When β-NaFeO2-type MgSiN2 (pH: 7) is calculated with a Pourbaix diagram (r²SCAN, with tabulated energies of ions and oxides), the driving force to decompose in water at pH 7 and 1.23 V is 3.07 eV per atom, the share of its atoms other than O and H that dissolve or leave as gas at pH 7 and 1.23 V is 100 % and the volume of the solids with oxygen that it turns into at pH 7 and 1.23 V, over its own is 0.0.